Calculated properties

compound; symmetry; system; theory; result; experiment
Cd2HgS3; I-4m2; -; GGA-PBEsol; "lowest optical phonon at the zone centre (negative if imaginary) 32.49 cm⁻¹; mean lattice thermal conductivity at 300 K 2.110 W/(m K); lattice thermal conductivity across the c axis at 300 K 2.528 W/(m K); mean lattice thermal conductivity at 300 K with a single isotope of each element 2.142 W/(m K)"; -
RbBaSrCd6; Imm2; -; r²SCAN; "density 5.79 g/cm³; cohesive energy 1.47 eV/atom; states at Fermi level 0.75 per eV per atom"; -
ordered Mg₀.₅Zn₀.₅O; R3m; +0.75% biaxial strain parallel to (0001); PBEsol on HSE06 bands with spin–orbit coupling; "electron mobility at 300 K (mean over directions) 206.9 cm²/(V s); electron mobility at 300 K (in the strained plane, on average) 208.8 cm²/(V s); electron mobility at 300 K (normal to the strained plane) 203.0 cm²/(V s)"; -
Zr-Ni-Al compound ZrNi₂Al₅; I4/mmm; -; r²SCAN; resistivity at 300 K 14.0 μΩ cm; -
rock-salt SrSe; Fm-3m; +3% biaxial strain in the (001) plane; PET-OMat-S (machine-learned potential); "energy relative to the unstrained cell 15.74 meV/atom; mean in-plane stress, positive in tension 2.512 GPa"; -
HInSSi; P3̄m1; -; r²SCAN; electronic permittivity by r2SCAN 5.94; -
BCl₃; P6₃/m; -; r2SCAN+rVV10; volume 24.8 Å³ per atom; volume = 26.21 Å³/atom (diffraction)
Os2Zn2In; I4/mmm; -; r²SCAN; "density 13.98 g/cm³; cohesive energy 3.94 eV/atom; states at Fermi level 0.59 per eV per atom"; -
wurtzite BP; -; uniaxial [0001] strain of +3%, laterally clamped; GW (G₀W₀@PBE); calculated smallest direct gap 3.468 eV; BP (F-43m): smallest direct gap = 4.25 eV (film, photo- and electroreflectance)
PbHgO₂ (lead mercury oxide); R3̄m; fixed BaHgO₂ cell; GLLB-SC; calculated smallest direct gap 3.641 eV; -
Cs₂Co₅O₁₀ (cesium cobalt oxide); C2/m; -; r2SCAN+U; volume 16.3 Å³ per atom; -
La-Mg-Ni compound La₂MgNi₂; P4/mbm; -; r2SCAN, at 300 K with vibrations; volume at 300 K with vibrations by r2SCAN 23.00 Å³ per atom; -